Simulation summary

We ran r2SCAN+rVV10 on RbLiMnSe2 (space group No. 119) and found that its atomic volume is 25 Å3/atom.

We ran DFT-r2SCAN on the (001) surface of V2SiO5 (space group I41/amd) and found that its valence band maximum below the vacuum level is 4.6 eV.

We ran DFT-r2SCAN on ScMnPd2 (space group P4/mmm) and found that its mean Sc Bader volume is 10.1 Å3, its mean Mn Bader volume is 12.8 Å3 and its mean Pd Bader volume is 20.8 Å3.

When NaSbTe2 (space group No. 166) is calculated with r2SCAN+rVV10, the valence-band hole effective mass within the ab plane is 0.47 m_e and the c-axis hole mass m_h,c is 1.8 m_e.

When p-type transport in Ba2WS5 (space group No. 107) is calculated with r2SCAN + spin-orbit coupling (remark: The undoped crystal's own electrons and holes change the coefficient by 10 μV/K or more up to 10¹⁸ per cm³ at 600 K and up to 10¹⁹ at 900 K, and the second set's often at heavier doping and lower temperature too. Those values hang on the gap, and on giving electrons and holes the same relaxation time. r2SCAN usually makes a gap too narrow. HSE06 gives these bands a gap of 1.20 eV), the max. power factor/τ (Seebeck magnitude ≥ 100 μV/K, T = 600 K) is 16 ×10¹⁰ W/(m K² s).

We ran G0W0 from HSE06 on Rb3Sb2Br9 (space group No. 164) (at the r2SCAN+rVV10 geometry) and found that its calculated band gap is 3.3 eV. In experiments on Rb3Sb2Br9 (P-3m1), the optical gap is 2.48 eV (at an unstated temperature).

When SrMgAg2Ge (space group No. 44) is calculated with DFT-r2SCAN, the interband ε_2 at 0.5 eV is 21, the interband ε_2 at 0.75 eV is 17, the interband ε_2 at 1 eV is 13, the interband ε_2 at 1.25 eV is 19, the interband ε_2 at 1.5 eV is 17 and the interband ε_2 at 2 eV is 14.

We ran r2SCAN shifted to the HSE06 gap on AgV2O6 (space group No. 2) and found that its refractive index in the long-wavelength limit is 2.89, its clamped-ion dielectric permittivity ε(∞) is 8.34, its static electronic birefringence is 0.893, its 589 nm birefringence is 1.151, its absorption threshold for vertical transitions at α = 1 μm⁻¹ is 1.85 eV and its calculated absorption onset energy minus bandgap is 0.24 eV.

We ran DFT-HSE06 on LiMgAs (space group F-43m) and found that its calculated band gap is 1.9 eV.

When SrInN (space group No. 129) is calculated with DFT-HSE06, the calculated band gap is 0.0 eV.

We ran r2SCAN+U on Ni2PaTeO8 (space group No. 65) and found that its magnetization is 0.25 T and its spin polarisation at the Fermi level is 64 %.

When AuV2O6 (space group No. 15) is calculated with r2SCAN+U, the magnetic moment per atom is 0.0 Bohr magnetons per atom.

When Al on Si's site in dehydroxylated pyrophyllite (Al2Si4O11) (space group P-1) (site 2i at 0.41 0.14 0.3) is calculated with r2SCAN+rVV10 with HSE06 band edges (remark: further charges may be stable), the number of unpaired spins in charge state 0 is 1 and the number of unpaired spins in charge state -1 is 0.00.

We ran DFT (LDA) on CaZn2GaAl (space group No. 5) and found that its calculated band gap is 0.0 eV.

We ran DFT-r2SCAN on LaNi2Si3 (space group No. 139) and found that its K_0 is 122 GPa.

We ran DFT-r2SCAN on Cs3Sr2F7 (space group I4/mmm) and found that its electron mass m* in the basal (ab) plane is 0.47 m_e and its c-axis electron effective mass is 0.63 m_e.